{"compound": "Cu2SnS3", "space_group": "Cmc21", "system": "at 300 K", "method": "r2SCAN meta-GGA", "cubic forces at classical thermal displacements percent of harmonic": 24, "four phonon percent of heat carrying phonons scattering": 20, "tunnelling percent of conductivity": 2}
{"compound": "K2MnSnCl6", "space_group": "P-1", "method": "r²SCAN+U+rVV10", "mean electron mass [electron masses]": 1.10}
{"compound": "InAs0.0625P0.9375/In0.75Ga0.25As0.375P0.625 on In0.5Ga0.5As(001)", "method": "HSE06 with spin–orbit coupling", "electron barrier from the first layer into the second [eV]": -0.088, "hole barrier from the first layer into the second [eV]": -0.164, "calculated first layer's gap [eV]": 1.313, "calculated second layer's gap [eV]": 1.061}
{"compound": "orthorhombic Y₃MgRhIr₂In₂", "space_group": "Amm2", "method": "r2SCAN meta-GGA", "width of hyperbolic range [eV]": 0.00, "mean interband ε2 from 800 to 2500 nm": 43}
{"compound": "monoclinic zinc germanium nitride (ZnGeN₂)", "space_group": "P2₁/c", "system": "hole-type charge carriers", "method": "r²SCAN with spin–orbit coupling", "Seebeck coefficient at 900 K (doping 1e+18 per cm³) [μV/K]": 776, "Seebeck coefficient at 900 K (doping 1e+19 per cm³) [μV/K]": 578, "Seebeck coefficient at 900 K (doping 1e+20 per cm³) [μV/K]": 380, "Seebeck coefficient at 900 K (doping 1e+21 per cm³) [μV/K]": 193}
{"compound": "tetragonal perovskite PbVO₃", "method": "r²SCAN+rVV10", "shear modulus [GPa]": 47, "Young's modulus [GPa]": 116}
{"compound": "trigonal La₃P₂Te", "space_group": "P3̄m1", "method": "r²SCAN+rVV10", "resistivity times mean free path along worst axis [×10⁻¹⁶ Ω m²]": 106}
{"compound": "trigonal Ga₂AsSb", "space_group": "P3m1", "system": "under uniaxial strain of +2.4% in the [112̄0] direction", "method": "r2SCAN meta-GGA", "energy relative to the unstrained cell [meV/atom]": 4.062, "uniaxial stress, positive in tension [GPa]": 2.152}
{"compound": "tetragonal Ba₈Mo₈O₂₃", "space_group": "I4/mmm", "system": "double counting: following, bands: pbesol, kelvin: 600", "method": "PBEsol+DMFT at 600 K", "magnetic ions' share of the states at the poorer edge of the gap by DMFT, taken as 0 if there is no gap or a wide band sets it [%]": 0.00}
{"compound": "CsCl-type zinc oxide", "expt.": "ZnO (zincite, P63mc): density 5.66 g/cm³ (293 K)", "method": "r2SCAN meta-GGA", "density [g/cm³]": 7.247, "lattice constant a [Å]": 2.652, "mean distance from the Zn site to its 8 nearest neighbours [Å]": 2.296}
{"compound": "orthorhombic Cu₂CdSiTe₂Se₂", "space_group": "Fmm2", "method": "r²SCAN+rVV10 and r²SCAN", "elastic constant (C44) [GPa]": 32.6, "elastic constant (C55) [GPa]": 32.7, "elastic constant (C66) [GPa]": 15.3}
{"compound": "hexagonal lanthanum bromide", "space_group": "P6₃/m", "system": "geometry optimized at the r²SCAN+rVV10 level", "expt.": "band gap 5.9 eV", "method": "mTASK", "calculated least direct gap [eV]": 4.36}